Americium's ionization energy is 5.97 eV.

Tables give the ionization energy of cadmium as 8.99 eV.